According to r²SCAN+rVV10, InTe [R-3m] (at 600 K) has a lattice thermal conductivity of 2.1 W/(m K), an isotopically pure lattice thermal conductivity of 2.1 W/(m K), a lattice thermal conductivity in 100 nm grains of 1.4 W/(m K), a lattice thermal diffusivity of 1.8 mm²/s, an isochoric heat capacity of 1.15 MJ/(m³ K) and a heat capacity weighted anharmonic linewidth percent of frequency of 3.0.
At the DFT-r2SCAN level, ScAl3N4 [Cm] (at 600 K) shows a lattice thermal conductivity (a) of 32 W/(m K), a lattice thermal conductivity (b) of 45 W/(m K) and a lattice thermal conductivity (c) of 31 W/(m K).
At the r²SCAN+rVV10 level, InSiTe<sub>3</sub> [P-31m] (at 300 K) shows a lattice thermal conductivity of 1.9 W/(m K), an isotopically pure lattice thermal conductivity of 1.9 W/(m K), a lattice thermal conductivity in 100 nm grains of 1.3 W/(m K), a lattice thermal diffusivity of 1.5 mm²/s, an isochoric heat capacity of 1.25 MJ/(m³ K) and a heat capacity weighted anharmonic linewidth percent of frequency of 2.3. When InSiTe3 (P-3) is measured, the thermal conductivity is 0.75 W/(m K) (polycrystal, 95% dense, 295 K, laser flash).
At the DFT-r2SCAN level, PdZnO<sub>3</sub> [R-3] (at 300 K) shows a lattice thermal conductivity (a) of 13 W/(m K), a lattice thermal conductivity (b) of 13 W/(m K) and a lattice thermal conductivity (c) of 8.0 W/(m K).
According to DFT-r2SCAN, Zn<sub>3</sub>P<sub>2</sub>S<sub>8</sub> [P-4n2] (at 300 K) has a lattice thermal conductivity of 4.4 W/(m K), an isotopically pure lattice thermal conductivity of 4.5 W/(m K), a lattice thermal conductivity in 100 nm grains of 2.4 W/(m K), a lattice thermal diffusivity of 2.7 mm²/s, an isochoric heat capacity of 1.66 MJ/(m³ K) and a heat capacity weighted anharmonic linewidth percent of frequency of 1.8.
According to DFT-r2SCAN, CdCa<sub>2</sub>P<sub>2</sub> [Cmc2<sub>1</sub>] (at 600 K) has a lattice thermal conductivity (a) of 1.8 W/(m K), a lattice thermal conductivity (b) of 1.1 W/(m K) and a lattice thermal conductivity (c) of 1.3 W/(m K).
At the DFT-r2SCAN level, Tc<sub>2</sub>Nd<sub>2</sub>O<sub>7</sub> [Fd-3m] (at 600 K) shows a lattice thermal conductivity of 2.3 W/(m K), an isotopically pure lattice thermal conductivity of 2.3 W/(m K), a lattice thermal conductivity in 100 nm grains of 1.8 W/(m K), a lattice thermal diffusivity of 0.76 mm²/s, an isochoric heat capacity of 2.99 MJ/(m³ K) and a heat capacity weighted anharmonic linewidth percent of frequency of 6.9.
According to r²SCAN+rVV10, IrBa<sub>6</sub>P<sub>2</sub>Br<sub>3</sub> [C2/m] (at 300 K) has a lattice thermal conductivity (a) of 1.7 W/(m K), a lattice thermal conductivity (b) of 1.5 W/(m K) and a lattice thermal conductivity (c) of 1.1 W/(m K).